DFT results

[r2SCAN] Ba4Hg5In3 in Pm: enthalpy of formation = -0.6 eV/atom
[PBEsol] indium gallium phosphide InGaP2 in P3m1: enthalpy of formation = -0.3 eV/atom
[PBE] V2WO6 in P42/mnm: enthalpy of formation = -2.2 eV/atom
[r²SCAN+D3] orthorhombic I: enthalpy of formation = 0.0 eV/atom
[r2SCAN] Mn2IrAu2 in I4/mmm: enthalpy of formation = -0.3 eV/atom
[r2SCAN] SrCo3Ga2 in P6/mmm: enthalpy of formation = -0.1 eV/atom
[r²SCAN+rVV10] CdCl2 in P-4m2: enthalpy of formation = -1.3 eV/atom; vs expt.: CdCl2 (C19, R-3m): formation enthalpy = -391.5 kJ/mol (298.15 K)
[PBE] silver palladium chloride Ag2PdCl4 in Cmce: enthalpy of formation = -0.5 eV/atom
[r2SCAN] hafnium tungsten aluminum carbide HfW3Al2C2 in P3m1: enthalpy of formation = -0.2 eV/atom
[r2SCAN] lutetium platinum oxide LuPt2O4 in I41/a: enthalpy of formation = -1.8 eV/atom
[PET-OMat-S (machine-learned potential)] Al3NP2 in P3m1: enthalpy of formation = -0.6 eV/atom
[r²SCAN+U+rVV10] VCl2 in Pnnm: enthalpy of formation = -1.6 eV/atom; vs expt.: VCl2 (P-3m1): formation enthalpy = -462 kJ/mol
[r²SCAN+rVV10] iron vanadium selenide FeV2Se4 in I-4m2: enthalpy of formation = -0.8 eV/atom
[r²SCAN+rVV10] beryllium iodide BeI2 in I-42d: enthalpy of formation = -0.6 eV/atom; vs expt.: BeI2 (phase not stated): formation enthalpy = -192.5 kJ/mol (298.15 K)
[LDA] ruthenium cobalt arsenide RuCoAs in P4/nmm: enthalpy of formation = -0.1 eV/atom
[PBE] K2UO4 in I4/mmm: enthalpy of formation = -2.7 eV/atom; vs expt.: formation enthalpy = -2.8447 eV/atom (298 K)
[r2SCAN] yttrium carbide YC3 in Cmcm: enthalpy of formation = -0.1 eV/atom
[r2SCAN] corundum-type In2O3 in R-3c, spin polarisation off: enthalpy of formation = -1.8 eV/atom; vs expt.: In2O3 (α, R-3c): formation enthalpy = -925.92 kJ/mol (298 K)
[r2SCAN] skutterudite IrSb3: enthalpy of formation = -0.4 eV/atom; vs expt.: formation enthalpy = -182 kJ/mol (powder, high-temperature direct synthesis calorimetry)
[r²SCAN+rVV10] rock-salt LuTe: enthalpy of formation = -1.3 eV/atom
[r²SCAN+rVV10] intermetallic ScNiSn in Pnma: enthalpy of formation = -0.7 eV/atom
[r2SCAN] molybdenum boride MoB in P-6m2: enthalpy of formation = 0.1 eV/atom; vs expt.: MoB (phase not stated): formation enthalpy = -21 kcal/mol (298 K)
[PBEsol] intermetallic Ca5CdSn3 in R-3m: enthalpy of formation = -0.6 eV/atom
[r2SCAN] strontium lanthanum copper oxide SrLaCuO4 in I4mm, spin polarisation off: enthalpy of formation = -2.5 eV/atom